orthorhombic barium disilicide (Pnma); r2SCAN (remark: without LO-TO splitting); top zone-centre optical mode: 506 cm^-1 [measured: BaSi2 (orthorhombic, Pnma): highest zone-centre phonon = 486 cm⁻¹ (film, Raman microscopy)]
monoclinic Al9Rh3Mg2 (C2/c); r2SCAN; ΔHf: -0.57 eV per atom
tetragonal ZnCdMg2S4 (I-42m), mobile electrons; r2SCAN + SOC; maximum power factor per unit relaxation time (PF/τ) at 300 K: 2.0 ×10¹⁰ W/(m K² s); maximum power factor per unit relaxation time (PF/τ) at 600 K: 5.4 ×10¹⁰ W/(m K² s); maximum power factor per unit relaxation time (PF/τ) at 900 K: 9.7 ×10¹⁰ W/(m K² s)
Ca3B2N4 (Pnnm); r2SCAN with HSE06 band edges (remark: only lower bounds); n-type doping limit (E_CBM − EF): -0.28 eV
SrB6 (Pm-3m), holes; HSE06 + SOC; S (300 K, doping 1e+18 cm⁻³): 484 uV/K; S (300 K, doping 1e+19 cm⁻³): 290 uV/K; S (300 K, doping 1e+20 cm⁻³): 120 uV/K; S (300 K, doping 1e+21 cm⁻³): 38 uV/K
Nb3Te2 (I4/mmm), sheet, 1 layer; vdW-DF3-opt2; density of states within about 0.2 eV of the Fermi energy: 0.493 states/eV per atom
orthorhombic MnZnO3 (Pnma); r2SCAN+U shifted to the HSE06 gap; refractive index na at 589 nm: 2.99; n (E ∥ b, λ = 589 nm): 3.02; n (E ∥ c, λ = 589 nm): 2.89
Ce2UO6 (P-3m1); r2SCAN+U; dNN(U–O): 2.13 Å; dNN(Ce–O): 2.36 Å
orthorhombic Al5Ta3 (Pmmm); HSE03; calculated electronic band gap: 0.00 eV
monoclinic V3BaO8 (P2_1/m); r2SCAN+U; effective mass of electrons: 10.00 mₑ
Y3Sb/HfO2 stack; r2SCAN (remark: a learned potential made the glass); workfunction of the detached gate metal: 2.978 eV
monoclinic AlGa2ScO6 (C2/c); r2SCAN; vibrational free energy at 50 K: 76 meV/atom; vibrational free energy at 100 K: 76 meV/atom; vibrational free energy at 200 K: 69 meV/atom; vibrational free energy at 298 K: 57 meV/atom; vibrational free energy at 600 K: -17 meV/atom; vibrational free energy at 1000 K: -168 meV/atom